Computed values

- ordered W0.5Mo0.5S2 [P-3m1], Re on the Mo site (Re_{Mo}): r²SCAN+rVV10 with HSE06 band edges PL FWHM (300 K, hole capture, initial charge 0) 0.28 eV
- Ba2TiSnO6 [Fm-3m], O vacancy: r²SCAN with HSE06 band edges (remark: further charges may be stable) E(2+/0) - E_VBM 2.62 eV, E_CBM - E(2+/0) 1.86 eV
- Y2Ru3Ir [P63/mmc]: DFT (r2SCAN) plasma frequency ωp 3.88 eV, RMS Fermi velocity 3.68 ×10⁵ m/s, interconnect figure of merit ρλ 13.0 ×10⁻¹⁶ Ω m², min. plasma freq. 3.52 eV, largest principal plasma frequency 4.52 eV, product of bulk resistivity and mean free path (ρ0λ) along the optimal axis 8.79 ×10⁻¹⁶ Ω m²
- H2SeCl [P1]: r²SCAN+D3(BJ) minimum optical phonon frequency ω_min at the Γ point (imaginary modes negative) 34.26 cm-1
- GaBN2 [P-6m2], at 1 GPa: DSH calculated energy band gap 3.60 eV
- LaYGeSe [R3m]: r²SCAN+rVV10 Bader partial charge averaged over La sites 1.58 e, Bader partial charge averaged over Y sites 1.77 e, Bader partial charge averaged over Ge sites -1.92 e, Bader partial charge averaged over Se sites -1.42 e
- FeNi5Al6 [Cmmm]: DFT (r2SCAN) saturation magnetization 0.14 T, spin polarisation P(EF) 8 %
- Al [Pm-3n]: DFT (r2SCAN) plasma frequency ωp 9.94 eV, RMS Fermi velocity 12.5 ×10⁵ m/s, interconnect figure of merit ρλ 6.70 ×10⁻¹⁶ Ω m²; vs experiment: Al (Fm-3m): plasma energy 12.3 eV (Drude fit to optical data), product of resistivity and mean free path 7.6 10⁻¹⁶ Ω m² (single crystal, by Fuchs' model, residual resistivity against thickness)
- KTlPu2Br8 [P2/m]: r²SCAN+U calculated energy band gap 1.93 eV
- CsInS2 [I-4m2]: SG4 cell volume per atom 28.6 Å³/atom
- Mg8NiRh2 [C2/m]: DFT (r2SCAN) average atomic basin volume of magnesium from Bader analysis 7.1 Å^3, average atomic basin volume of nickel from Bader analysis 42.5 Å^3, average atomic basin volume of rhodium from Bader analysis 45.4 Å^3
- TaCoNiGa [F-43m]: DFT (r2SCAN) interband part of Im ε(ω) at a photon energy of 3 eV 18, interband part of Im ε(ω) at a photon energy of 5 eV 13
- AlN, pair made of Mg on the Al site and a N monovacancy (Mg_{Al}–V_{N}): DFT (r2SCAN) E(2+/+) - E_VBM 0.56 eV, E(+/0) - E_VBM 0.96 eV, E(0/-) - E_VBM 4.22 eV, E(-/2-) - E_VBM 4.91 eV
- LaBiCu2O2Se2 [P4mm], Cu vacancy, in the growth that favours it most: r²SCAN with HSE06 band edges defect formation enthalpy with the Fermi energy at midgap 0.14 eV
- Bi4SnTe7 [P-3m1], electrons as charge carriers: HSE06+SOC thermoelectric power at 600 K and a carrier density of 1e+20 cm⁻³ -91 uV/K
- BaAgSbSe3 [P21/m]: r²SCAN+rVV10 hull distance 39 meV per atom, cohesive energy per atom 3.66 eV/atom, crystallographic density Dx 6.05 g/cc, formation energy with SOC -0.942 eV/atom
- AgBiMo4O14 [I4]: r²SCAN shifted to the HSE06 gap long-wavelength refractive index 2.04, high-frequency dielectric constant ε∞ 4.17, n(589 nm) 2.10, optical anisotropy Δn in the long-wavelength limit 0.028, birefringence (λ = 589 nm) 0.029, Abbe number 24
- Ti5Ta2Nb2 [P-1]: DFT (r2SCAN) elastic tensor component C45 1.3 GPa, elastic tensor component C46 2.1 GPa, elastic tensor component C56 0.4 GPa
- PbHfCl6 [P-31c]: r²SCAN shifted to the HSE06 gap+SOC long-wavelength refractive index 1.91, high-frequency dielectric constant ε∞ 3.66, n(589 nm) 1.97, optical anisotropy Δn in the long-wavelength limit 0.092, birefringence (λ = 589 nm) 0.110, Abbe number 21
- L12 NbRh3, Ta on the Rh site (Ta_{Rh}), 16.7% Ta: DFT (r2SCAN) average DOS within approximately ±0.4 eV of the Fermi level 0.626 states/eV per atom
- C9H14ClNO4S2 [P-1]: r²SCAN+rVV10 shear modulus of elasticity 7.7 GPa, elastic modulus 19.4 GPa, transverse contraction ratio 0.25, crystallographic density Dx 1.68 g/cc, hydrostatic bulk modulus 12.2 GPa, universal anisotropy factor AU 1.7
- LiTa2Ru3 [P4/mmm]: DFT (r2SCAN) main component Vzz of the EFG tensor at Li 0.07 ×10²¹ V/m², electric field gradient asymmetry η at the lithium nucleus 0.00, Li NQCC (absolute value) 0.064 MHz, highest zero-field quadrupole resonance frequency of the Li nuclei 0.032 MHz, main component Vzz of the EFG tensor at Ta 7.06 ×10²¹ V/m², electric field gradient asymmetry η at the tantalum nucleus 0.00
- ZnMoO4 [P21/c]: DFT (r2SCAN) elastic tensor component C11 88.9 GPa, elastic tensor component C12 28.5 GPa, elastic tensor component C13 50.2 GPa, elastic tensor component C22 89.4 GPa, elastic tensor component C23 42.4 GPa, elastic tensor component C33 80.0 GPa
- MoRh2Cu [Pmmn]: DFT (r2SCAN) plasma frequency ωp 4.29 eV, RMS Fermi velocity 4.61 ×10⁵ m/s, interconnect figure of merit ρλ 13.0 ×10⁻¹⁶ Ω m², min. plasma freq. 3.21 eV, largest principal plasma frequency 4.83 eV, product of bulk resistivity and mean free path (ρ0λ) along the optimal axis 10.2 ×10⁻¹⁶ Ω m²